DFT results

Crystal  Symmetry  Method  Remark  Result  observed
Ba3SrGe2O8  P-3m1  r2SCAN meta-GGA  -  pressure derivative of the band gap 77.8 meV/GPa; computed band gap volume deformation potential -5.80 eV; computed volume deformation potential of the minimum direct band gap -5.80 eV; hydrostatic bulk modulus 74.5 GPa  -
C9H7FeO4  P-1, #2  r²SCAN+rVV10  -  pressure derivative of the band gap 11.3 meV/GPa; computed band gap volume deformation potential -0.18 eV; computed volume deformation potential of the minimum direct band gap -0.28 eV; hydrostatic bulk modulus 16.0 GPa  -
CrS2  R3m, #160  r²SCAN+rVV10  -  pressure derivative of the band gap -26.9 meV/GPa; computed band gap volume deformation potential 0.88 eV; computed volume deformation potential of the minimum direct band gap -0.10 eV; d ln μ/d ln V of the magnetic moment μ 1.11; hydrostatic bulk modulus 32.6 GPa  -
C20H14F4I2N2O4  P-1  r²SCAN+rVV10  -  pressure derivative of the band gap -159 meV/GPa; computed band gap volume deformation potential 1.65 eV; computed volume deformation potential of the minimum direct band gap 1.62 eV; hydrostatic bulk modulus 10.4 GPa  -
WBaO4  P2_1/m, #11  r2SCAN meta-GGA  -  pressure derivative of the band gap 36.1 meV/GPa; computed band gap volume deformation potential -1.64 eV; computed volume deformation potential of the minimum direct band gap -1.64 eV; hydrostatic bulk modulus 45.3 GPa  WBaO4 (scheelite, I41/a): pressure slope of the gap 8.9 meV/GPa (direct gap), bulk modulus 52 GPa (300 K, powder x-ray diffraction under pressure)
Ba5V3O12F  P63/m  r2SCAN meta-GGA  -  pressure derivative of the band gap 10.3 meV/GPa; computed band gap volume deformation potential -0.67 eV; computed volume deformation potential of the minimum direct band gap -0.91 eV; hydrostatic bulk modulus 65.6 GPa  -
SrBa2Te3  P-3m1, #164  r²SCAN+rVV10  -  pressure derivative of the band gap -63.0 meV/GPa; computed band gap volume deformation potential 2.13 eV; computed volume deformation potential of the minimum direct band gap 1.96 eV; hydrostatic bulk modulus 33.7 GPa  -
NiRb2F6  Fm-3m, #225  r²SCAN+U  -  pressure derivative of the band gap -9.5 meV/GPa; computed band gap volume deformation potential 0.21 eV; computed volume deformation potential of the minimum direct band gap 0.18 eV; hydrostatic bulk modulus 22.2 GPa  -
C10H7F3O3  P-1, #2  r²SCAN+rVV10  -  pressure derivative of the band gap -106 meV/GPa; computed band gap volume deformation potential 1.35 eV; computed volume deformation potential of the minimum direct band gap 1.33 eV; hydrostatic bulk modulus 12.7 GPa  -
Cs2V2O6·H2O  Pbcm, #57  r2SCAN meta-GGA  -  pressure derivative of the band gap -18.5 meV/GPa; computed band gap volume deformation potential 0.42 eV; computed volume deformation potential of the minimum direct band gap 0.44 eV; hydrostatic bulk modulus 22.6 GPa  -
Cu3(OH)2F4  P21/c  r2SCAN meta-GGA  -  pressure derivative of the band gap -39.6 meV/GPa; computed band gap volume deformation potential 2.44 eV; computed volume deformation potential of the minimum direct band gap 2.44 eV; d ln μ/d ln V of the magnetic moment μ 0.02; hydrostatic bulk modulus 61.7 GPa  -
Sc2C3O9  I2_13, #199  r2SCAN meta-GGA  -  pressure derivative of the band gap 88.2 meV/GPa; computed band gap volume deformation potential -7.34 eV; computed volume deformation potential of the minimum direct band gap -7.58 eV; hydrostatic bulk modulus 83.2 GPa  -
Ca2SrF7  Cm, #8  r2SCAN meta-GGA  -  pressure derivative of the band gap -12.4 meV/GPa; computed band gap volume deformation potential 0.98 eV; computed volume deformation potential of the minimum direct band gap 0.98 eV; d ln μ/d ln V of the magnetic moment μ 0.07; hydrostatic bulk modulus 78.6 GPa  -
Au2In2Se3S  C2  r²SCAN+rVV10  -  pressure derivative of the band gap -66.3 meV/GPa; computed band gap volume deformation potential 2.00 eV; computed volume deformation potential of the minimum direct band gap 1.32 eV; hydrostatic bulk modulus 30.1 GPa  -
CoMn2O6  Cmce  r²SCAN+U+rVV10  -  pressure derivative of the band gap -68.7 meV/GPa; computed band gap volume deformation potential 2.89 eV; computed volume deformation potential of the minimum direct band gap 2.04 eV; d ln μ/d ln V of the magnetic moment μ 0.14; hydrostatic bulk modulus 42.1 GPa  -
ordered CuIn0.5Al0.5SeS  P1, #1  r2SCAN meta-GGA  -  pressure derivative of the band gap 54.3 meV/GPa; computed band gap volume deformation potential -3.95 eV; computed volume deformation potential of the minimum direct band gap -3.95 eV; hydrostatic bulk modulus 72.7 GPa  -
PtF5  C2/c, #15  r²SCAN+rVV10  -  pressure derivative of the band gap -26.5 meV/GPa; computed band gap volume deformation potential 0.64 eV; computed volume deformation potential of the minimum direct band gap 0.64 eV; d ln μ/d ln V of the magnetic moment μ 0.24; hydrostatic bulk modulus 24.1 GPa  -
AgErBaS3  C2/m, #12  r2SCAN meta-GGA  4f levels left out  pressure derivative of the band gap -47.2 meV/GPa; computed band gap volume deformation potential 2.95 eV; computed volume deformation potential of the minimum direct band gap 2.87 eV; hydrostatic bulk modulus 62.5 GPa  -
artroeite (PbAlO2H2F3)  -  r²SCAN+rVV10  -  pressure derivative of the band gap 37.0 meV/GPa; computed band gap volume deformation potential -1.98 eV; computed volume deformation potential of the minimum direct band gap -1.04 eV; hydrostatic bulk modulus 53.5 GPa  -
InYS2  R3m, #160  r²SCAN+rVV10  -  pressure derivative of the band gap -125 meV/GPa; computed band gap volume deformation potential 5.51 eV; computed volume deformation potential of the minimum direct band gap 5.12 eV; hydrostatic bulk modulus 44.1 GPa  -
Li2HPO3·H2O  P2_1/c, #14  r²SCAN+rVV10  -  pressure derivative of the band gap 175 meV/GPa; computed band gap volume deformation potential -5.18 eV; computed volume deformation potential of the minimum direct band gap -5.18 eV; hydrostatic bulk modulus 29.6 GPa  -
TiLiKO3  Cmcm, #63  r2SCAN meta-GGA  -  pressure derivative of the band gap 0.6 meV/GPa; computed band gap volume deformation potential -0.05 eV; computed volume deformation potential of the minimum direct band gap 0.07 eV; hydrostatic bulk modulus 73.9 GPa  -
Ba2GaTaO6  Fm-3m  r2SCAN meta-GGA  -  pressure derivative of the band gap 13.2 meV/GPa; computed band gap volume deformation potential -2.28 eV; computed volume deformation potential of the minimum direct band gap -2.28 eV; hydrostatic bulk modulus 172 GPa  -
K7(P6O18)(NO3)·H2O  P1, #1  r2SCAN meta-GGA  -  pressure derivative of the band gap 6.2 meV/GPa; computed band gap volume deformation potential -0.17 eV; computed volume deformation potential of the minimum direct band gap -0.09 eV; hydrostatic bulk modulus 28.0 GPa  -